r2SCAN meta-GGA predicts that a substitutionally disordered alloy of Ba0.214Sr1.786In2O5 (Ima2) has an average nearest-neighbor distance d(Ba–O) of 2.77 Å and an average nearest-neighbor distance d(Sr–O) of 2.65 Å.
HSE06+SOC gives p-type carriers in SnZrO3 (R-3) a Seebeck coefficient (1e+18 cm⁻³ doping, 900 K) of 564 uV/K, a Seebeck coefficient (1e+19 cm⁻³ doping, 900 K) of 366 uV/K, a Seebeck coefficient (1e+20 cm⁻³ doping, 900 K) of 181 uV/K and a Seebeck coefficient (1e+21 cm⁻³ doping, 900 K) of 52 uV/K.
DFT (PBEsol) gives V4Zr3HfN4 (I4mm) a formation energy per atom of -1.33 eV atom⁻¹.
r2SCAN meta-GGA gives GaZn5Ca2 (Cmcm) a zz component of the Ga electric-field-gradient tensor in its principal axis system of 4.66 ×10²¹ V/m², a Ga quadrupolar asymmetry parameter η_Q of 0.28, a magnitude of the Ga quadrupole coupling constant of 19.3 MHz and a highest-frequency Ga NQR line of 9.77 MHz.
r2SCAN+rVV10 gives EuAuSb (P63/mmc) a magnitude of m_s(Eu) with SOC of 6.84 μB and a total spin mag. moment incl. SO coupling of 6.96 μB per formula unit.
r2SCAN+rVV10 gives indium(II) selenide (C2/m) (600 K) an a-axis lattice thermal conductivity of 2.1 W m-1 K-1, a lattice thermal conductivity along the b axis of 2.2 W m-1 K-1 and a κ_ph ∥ c of 0.97 W m-1 K-1.
r2SCAN meta-GGA predicts that Ni3C (R-3c) (at 300 K) has an upper cut-off frequency enclosing 50% of the integrated spectral thermal conductivity κ(ω) of 98 cm⁻¹ and an upper cut-off frequency enclosing 90% of the integrated spectral thermal conductivity κ(ω) of 237 cm⁻¹.
r2SCAN meta-GGA gives hexagonal GaPtMn (P6_3/mmc) a saturation magnetic polarisation J_s of 1.05 T and a spin polarization of the density of states at the Fermi level of 1 %. When it is measured, the saturation moment per atom is 1.05 μB (Ni2In type, powder, magnetometry).
PBEsol+DMFT gives CoMoTaTi (Imm2) a largest paramagnetic-state d-shell local moment at long times of 0.519 μB, a maximum instantaneous local moment of a d shell of 1.738 μB and a ratio of the quasiparticle effective mass to the band mass of 1.468.
r2SCAN meta-GGA gives HfIn3F9 (Cc) a formation energy per atom of -2.94 eV atom⁻¹.
r2SCAN+U gives FeSr2BaO5 (Immm) an elastic shear modulus of 40.1 GPa, a Young's modulus of 107 GPa, a Poisson's ratio σ of 0.33, a mass density of 5.56 g/cm^3, a hydrostatic bulk modulus of 108 GPa and an elastic anisotropy (universal index) of 2.5.
r2SCAN+SOC predicts that Co9Zr2Y (R3m) has a magneto-crystalline anisotropy energy density K_MCA of 1.64 MJ/m³, a magnetic anisotropy energy (MAE) of 0.19 meV per magnetic atom, a magnetocrystalline anisotropy field μ₀H_A of 5.1 T, a magnetic hardness parameter of 1.79, a theoretical limit of the magnetic energy product (BH)_max of 127 kJ/m³ and a spin contribution to the magnetization of 0.80 T.
r2SCAN meta-GGA predicts that ZnV2Se4 (C2/m) (+1.5% biaxial strain in the (001) plane, other dimensions held) has an average nearest-neighbor distance of 2.513 Å, a minimum first-shell coordination distance d_min of Se of 2.457 Å and a first-shell Se bond distance (max.) of 2.803 Å.
r2SCAN meta-GGA predicts that GaZn2Sc (Cmcm) has a reflection dip wavelength λ_dip of 460 nm and a dip reflectance of 48 %.
r2SCAN+rVV10 predicts that TaAg3Te4 (P-43m) (temperature: 300) has a r2SCAN-BTE phonon thermal conductivity at 300 K, maximised over all directions of 2.17 W m-1 K-1, an average lattice thermal conductivity κ_L at 300 K without isotope scattering (Boltzmann transport equation, r2SCAN) of 2.18 W m-1 K-1, a four-phonon contribution to the total scattering rate of heat-carrying phonons at 300 K (BTE, r2SCAN) of 35.0 %, a r2SCAN BTE mean free path Λ_50 at 50% thermal conductivity accumulation at 300 K of 85.9 nm, a lattice thermal conductivity along the a axis at 300 K from the Boltzmann transport equation with r2SCAN of 2.17 W m-1 K-1 and a BTE-calculated b-direction phonon thermal conductivity κ_ph at 300 K in r2SCAN of 2.17 W m-1 K-1.
r2SCAN meta-GGA gives Ga4Ir2Co (R-3m) a CIE 1976 lightness of 78, a CIELAB a* of 1, a b* coordinate in CIELAB colour space of 4 and a metric chroma C*_ab of 4.
r2SCAN meta-GGA gives Cu4YGe2 (Cmmm) an imaginary part of the dielectric constant due to interband transitions at 0.5 eV of 45, an imaginary part of the dielectric constant due to interband transitions at 0.75 eV of 33, an imaginary part of the dielectric constant due to interband transitions at 1 eV of 25, an imaginary part of the dielectric constant due to interband transitions at 1.25 eV of 20, an imaginary part of the dielectric constant due to interband transitions at 1.5 eV of 13 and an imaginary part of the dielectric constant due to interband transitions at 2 eV of 13.
PET-OMat-S+D3(BJ) (machine-learned potential) predicts that Ca3Sr3GeO8 (C2/m) (biaxial ε_∥ = +1.5%, (001) plane) has an average volume per atom of 15.8 Å^3/atom.
r2SCAN+rVV10 gives CsInSe2 (C2/c) an elastic shear modulus of 9.9 GPa, a Young's modulus of 26.1 GPa, a Poisson's ratio σ of 0.32, a mass density of 4.78 g/cm^3, a hydrostatic bulk modulus of 23.9 GPa and an elastic anisotropy (universal index) of 0.70.
r2SCAN+rVV10 gives monoclinic Nb6C5(021) on tetragonal YSi2(001) an interface separation energy of 2.60 J/m², a shortest interfacial contact distance of 1.90 Å and a contact potential of -1.01 eV.
r2SCAN+rVV10 and r2SCAN gives Ge2O7S (Pmn2_1) a phonon frequency ω of the mode with the highest Raman intensity of 369 cm⁻¹, a percentage contribution of the strongest mode to the total integrated Raman intensity of 21, a scattering efficiency of the most intense Raman band of 73 ×10⁻⁹ per cm per sr, a Raman scattering efficiency dS/dΩ summed over all modes of 340 ×10⁻⁹ per cm per sr and a directionally averaged high-frequency permittivity of 2.57.
r2SCAN meta-GGA predicts that ordered Mg0.75Zn0.25O (Cmmm) has a Voigt–Reuss–Hill shear modulus of 114.1 GPa, an E_VRH of 280.6 GPa, a ν_VRH of 0.229, a polycrystalline longitudinal elastic wave velocity v_l of 8.529 km s⁻¹, a transverse acoustic velocity v_T in polycrystalline form of 5.055 km s⁻¹ and a Debye temperature from elastic wave velocities of 789.8 K.
r2SCAN+rVV10 gives rock-salt HoS(100) on α-Pt2Si(112) an interface separation energy of 2.38 J/m², a shortest interfacial contact distance of 2.85 Å and a contact potential of -2.90 eV.
r2SCAN meta-GGA gives Co3CrAs4 (Pm) a Cr-3d N(E_F) per eV per Cr atom of 0.42, a Co-3d N(E_F) per eV per Co atom of 0.56, an As-4s N(E_F) per eV per As atom of 0.027 and an As-4p N(E_F) per eV per As atom of 0.19.
r2SCAN meta-GGA gives Ge_{Si}–Ti_{Si} in β-trisilicon tetranitride (P6_3/m) a binding energy for (Ge_{Si}-Ti_{Si})⁰ formed from Ge_{Si}⁰ + Ti_{Si}⁰ (positive means attraction) of -0.03 eV and a binding energy for (Ge_{Si}-Ti_{Si})⁻ formed from Ge_{Si}⁰ + Ti_{Si}⁻ (positive means attraction) of -0.03 eV.
r2SCAN meta-GGA predicts that FeSi4As4 (P1) has a position of the strongest infrared absorption band of 406 cm⁻¹, a maximum IR mode intensity of 600 km/mol, a total infrared absorption intensity of 3573 km/mol and a frequency of the highest polar LO mode of 441 cm⁻¹.
r2SCAN meta-GGA predicts that Pd4IrMg5 (P4/mmm) has a formation energy per atom of -0.65 eV atom⁻¹.
r2SCAN meta-GGA predicts that SnAg2Sc3 (Cmmm) has a stiffness coefficient c11 of 132 GPa, a stiffness coefficient c12 of 42.8 GPa, a stiffness coefficient c13 of 83.9 GPa, a stiffness coefficient c22 of 120 GPa, a stiffness coefficient c23 of 74.6 GPa and a stiffness coefficient c33 of 91.0 GPa.
r2SCAN meta-GGA predicts that Zr2SnSiTe2 (P-4m2) has an electronic density of states N(E_F) with SO coupling of 0.15 per eV per atom.
r2SCAN meta-GGA predicts that FePt5As (P4/mmm) has an electronic density of states N(E_F) with SO coupling of 0.24 per eV per atom.
r2SCAN meta-GGA predicts that AlSc (Pbam) has a NN Al–Al separation of 2.73 Å and a first-neighbor distance r(Sc–Al) of 2.95 Å.
PET-OMat-S (machine-learned potential) predicts that Zr3S2Se2Te2 (P3m1) (P3m1 ordering, 21% unlike pairs) (remark: doubtful: it includes the strain energy of another functional's geometry) has an E − E(P3m1 order, 16% unlike pairs) of -35.16 meV atom⁻¹.